Crystal & Symmetry & System & Method & Theoretical E$_{gap}$ [eV] & measured \\
\hline
monoclinic Nb$_{2}$TaCo$_{3}$ & Cm & - & WC & 0.0 & - \\
rhombohedral Ca$_{2}$SeI$_{2}$ & R$\bar{3}$m & - & HSE06 & 3.8 & - \\
gamma-tin(IV) nitride & - & at 9 GPa & LDA & 1.4 & Sn3N4 (Fd-3m) at ambient pressure: band gap = 1.6 eV (powder, soft X-ray absorption and emission spectroscopy) \\
orthorhombic dicalcium ferrite & Ima2 & - & r²SCAN+U & 2.2 & - \\
cubic Sr$_{2}$RuH$_{6}$ & Fm$\bar{3}$m & - & HSE06 & 3.7 & - \\
orthorhombic Rb$_{2}$Li$_{3}$GaO$_{4}$ & Ibam & - & HSE06 & 5.3 & - \\
rocksalt yttrium mononitride & Fm$\bar{3}$m & - & r2SCAN & 0.6 & band gap = 1.5 eV \\
cubic lead difluoride & Fm$\bar{3}$m & - & GW (G0W0@PBEsol) & 6.3 & band gap = 5.0 eV (cubic) \\
orthorhombic SiSeS & I2$_{1}$2$_{1}$2$_{1}$ & - & HSE06 & 3.6 & - \\
rocksalt tin monoarsenide & - & uniaxially strained by +1% along [001] & PBEsol & 0.0 & - \\
rhombohedral MgMn$_{2}$MoO$_{6}$ & R3 & - & HSE06 & 1.7 & - \\
trigonal lithium tetrathioantimonate & P3$_{1}$21 & - & r2SCAN & 2.5 & - \\
zincblende boron monophosphide & F$\bar{4}$3m & uniaxially strained by -1% along [110] & PBEsol+D3(BJ) & 1.0 & unstrained BP (zinc blende, F-43m): band gap = 2.02 eV (single crystal, 298 K, indirect, photo-emf at Au contact) \\
trigonal Ba$_{3}$Bi$_{2}$Si$_{3}$O$_{12}$ & P$\bar{3}$ & - & HSEsol & 4.3 & - \\
tetragonal ordered Ga$_{0.5}$Al$_{0.5}$N(110) slab & P4/mmm & film 8.3 angstroms in thickness & HSE06@PBE & 2.1 & - \\
hexagonal ordered W$_{0.5}$Mo$_{0.5}$Te$_{2}$ & P$\bar{6}$m2 & at 2 GPa & r2SCAN & 0.7 & - \\
KAgO & Cmme & - & HSE06 & 2.7 & - \\
tetragonal LiBe$_{2}$AlS$_{4}$ & I$\bar{4}$ & - & GW (G0W0@r²SCAN) & 5.0 & - \\
zinc-blende CdTe & F-43m & -2% uniaxial strain along [111] & revPBE+D3(BJ) & 0.8 & unstrained CdTe (zinc blende, F-43m): band gap = 1.47 eV (298 K) \\
rhombohedral K$_{2}$MgC$_{2}$O$_{6}$ & R$\bar{3}$m & - & LDA & 4.0 & - \\
ThTaN3 & Pm-3m & - & HSE06 & 0.9 & - \\
triclinic ordered Sn$_{0.0625}$Ge$_{0.3125}$Si$_{0.625}$ & P1 & - & GLLB-SC & 0.8 & - \\
orthorhombic Ni$_{2}$CrCl$_{6}$ & Pnnm & - & r²SCAN+U+rVV10 & 0.9 & - \\
orthorhombic K$_{2}$Pd$_{3}$Se$_{4}$ & Fddd & - & HSE06 & 1.5 & - \\